Simulation summary

## K1 O4 Sr1 V1 (P212121, No. 19)
DFT (r2SCAN) results
modulus of rigidity (G): 35.1 GPa
Young modulus: 89.0 GPa
Poisson's ratio: 0.27
mass density: 3.72 g/cc
bulk modulus of elasticity: 63.4 GPa
universal anisotropic index: 0.06

## Au2 Si2 Th1 (I4/mmm, No. 139)
DFT (r2SCAN) results
Re εr at 633 nm wavelength: 7.1
imaginary dielectric function ε2(633 nm): 23

## Hf3 Sb1 (Pm-3m, No. 221)
rev-vdW-DF2 results
calculated band gap: 0.0 eV

## TaNb3C4 (Pm-3m), neutral Nb vacancy, 32-atom cell
DFT-LDA results
mean density of states in a window of roughly ±0.4 eV centred on EF: 0.343 states/eV per atom

## K2CdSn (Cmcm)
DFT (r2SCAN) results
E(VB) − E(VB−1): 0.51 eV

## W2CoNiSi2 (R-3m)
r2SCAN+rVV10 results
average volume per atom: 14 A^3/atom

## Hf7 O16 Sr2 (R-3, No. 148)
DFT (r2SCAN) results
mass density: 8.92 g/cc
decomposition energy ΔEd (compound minus competing phases): 4 meV atom⁻¹
cohesive energy (E_coh): 7.48 eV per atom

## Mo1 O6 Sc2 V1 (R3, No. 146)
r2SCAN+U results
rms atomic displacement of scandium per Cartesian direction at 0 K: 0.040 angstrom
rms atomic displacement of vanadium per Cartesian direction at 0 K: 0.037 angstrom
rms atomic displacement of molybdenum per Cartesian direction at 0 K: 0.031 angstrom
rms atomic displacement of oxygen per Cartesian direction at 0 K: 0.053 angstrom

## β-NaFeO2-type MgSnN2, N interstitial (N_i)
r2SCAN with HSE06 band edges results
remark: further charges may be stable
(2+/3+) thermodynamic transition level above the valence band edge: 0.04 eV
(2+/3+) thermodynamic transition level below the conduction band edge: 2.23 eV
(+/2+) thermodynamic transition level above the valence band edge: 0.61 eV
(+/2+) thermodynamic transition level below the conduction band edge: 1.66 eV
(0/+) thermodynamic transition level above the valence band edge: 1.64 eV
(0/+) thermodynamic transition level below the conduction band edge: 0.63 eV

## F7 Ge1 Ta1 (P21/m, No. 11)
r2SCAN+rVV10 results
electron m* at 11° relative to the a–b plane normal: 5.1 m₀
b-axis electron effective mass: 6.1 m₀
me* at 11° from a: 19 m₀

## LaUO2(CN2) (Cm)
DFT (r2SCAN) results
average volume per atom: 16 A^3/atom

## TiSe3 (P21/m)
r2SCAN+rVV10 results
second-order elastic constant C44: 19.2 GPa
second-order elastic constant C55: 7.8 GPa
second-order elastic constant C66: 26.2 GPa
second-order elastic constant C15: -0.5 GPa
second-order elastic constant C25: 0.1 GPa
second-order elastic constant C35: 0.6 GPa

## SrCeI4 (C2/c)
hybrid DFT (HSE06) results
calculated minimum direct energy gap: 0.92 eV

## Be1 Cs2 Ge1 Se4 (Fddd, No. 70)
r2SCAN+rVV10 results
conduction-band effective mass: 1.20 m₀

## Ba1 O3 Zr1 (R-3c, No. 167)
hybrid DFT (HSE06) results
high-frequency dielectric constant: 4.24
index of refraction: 2.06
refractive index anisotropy (Δn): 0.001
sub-bandgap reflectance: 0.120
electronic polarisability: 9.22 Å³ per formula unit
expt.: Ba1 O3 Zr1 (Pm-3m): electronic permittivity = 4

## ordered Hf0.5Ti2.5C2 (P3m1, No. 156), under 8 GPa
OFR2 results
average volume per atom: 12 A^3/atom

## Cr1 Rh9 V1 W1 (R3m, No. 160)
DFT (r2SCAN) results
V-projected spin moment magnitude from a calculation with spin-orbit coupling: 0.31 Bohr magnetons
Cr-projected spin moment magnitude from a calculation with spin-orbit coupling: 2.70 Bohr magnetons
total ms (with SOC): 1.72 μB per formula unit

## ZrSiSe (P4/nmm)
DFT (r2SCAN) results
heat of formation: -1.2 eV per atom

## Mg2 Se2 Te5 Zn5 (R3m, No. 160)
DFT (r2SCAN) results
lattice constant a: 4.295 angstrom
c: 73.76 angstrom
mass density: 4.953 g/cc
average nearest-neighbor distance: 2.600 angstrom

## B1 Ni2 (I4/mcm, No. 140)
DFT (r2SCAN) results
average volume per atom: 9 A^3/atom
expt.: volume = 8.82 Å³/atom (diffraction)

## Ba3 Ge1 O9 Sn2 (P-3m1, No. 164), constrained to the Ba3PbSn2O9 lattice
hybrid DFT (HSE06) results
remark: doubtful
calculated band gap: 0.9 eV

## Cs1 Ir3 Rb2 S6 (Cm, No. 8), (001) in-plane biaxial strain of -2%
DFT (r2SCAN) results
strain energy: 10.59 meV atom⁻¹
mean in-plane normal stress in the tension-positive convention: -3.990 GPa

## Bi1 Cl6 In1 Mg1 (P-31c, No. 163)
hybrid DFT (HSE06) results
calculated band gap: 3.6 eV

## Au4 La3 Zn4 (Immm, No. 71)
DFT (r2SCAN) results
remark: metallic, and in good metals electrons carry most of the heat
Pugh's ratio B/G: 4.65
speed of longitudinal sound waves: 3.26 km/s
transverse speed of sound: 1.33 km/s
Debye sound velocity vD: 1.51 km/s
Debye temperature θD: 160 K
κph,min: 0.42 W/(m K)

## As1 Ge1 Nb1 (P4/nmm, No. 129)
DFT (r2SCAN) results
heat of formation: -0.5 eV per atom

## Ca7H12Cl2 (P-6), electrons
HSE06+SOC results
S (300 K, doping 1e+18 cm⁻³): -659 μV K⁻¹
S (300 K, doping 1e+19 cm⁻³): -461 μV K⁻¹
S (300 K, doping 1e+20 cm⁻³): -266 μV K⁻¹
S (300 K, doping 1e+21 cm⁻³): -99 μV K⁻¹

## rhombohedral Bi2Se3(0001) grown on rhombohedral RbLuS2(0001)
r2SCAN+rVV10 with HSE06 band edges results
VBO (film relative to the substrate): -1.10 eV

## S2 Sc1 Y1 (R3m, No. 160)
DFT (r2SCAN) results
CIELAB lightness: 76
redness (a*): 2
b* coordinate in CIELAB colour space: 37
CIELAB chroma: 37

## Am1 Ba1 K1 O4 (I4mm, No. 107)
DFT (r2SCAN) results
remark: One compound that might be among its lowest competing phases, Ba17Am11O42 (structure by analogy, space group P-1, with 70 atoms in its primitive cell), went uncalculated, so the energy above the hull may be too low
hull distance: 0.0 meV atom⁻¹

## S2 Te1 Zn3 (I-4m2, No. 119), +3.6% (001) biaxial strain, out-of-plane dimension fixed
PET-OMat-S (machine-learned potential) results
strain energy: 22.14 meV atom⁻¹
mean in-plane normal stress in the tension-positive convention: 3.958 GPa

## TbAu2Al2 (P4/nmm)
DFT (r2SCAN) results
number of 5d electrons per terbium atom in filled states: 2.1
Tb 5d-band center vs. EF (occupied states): -2.30 eV
number of 5d electrons per gold atom in filled states: 9.6
Au 5d-band center vs. EF (occupied states): -5.63 eV
number of 3p electrons per aluminum atom in filled states: 2.4
Al 3p-band center vs. EF (occupied states): -3.36 eV

## Al2 Fe7 La3 (R-3m, No. 166)
DFT (r2SCAN) results
heat of formation: 0.0 eV per atom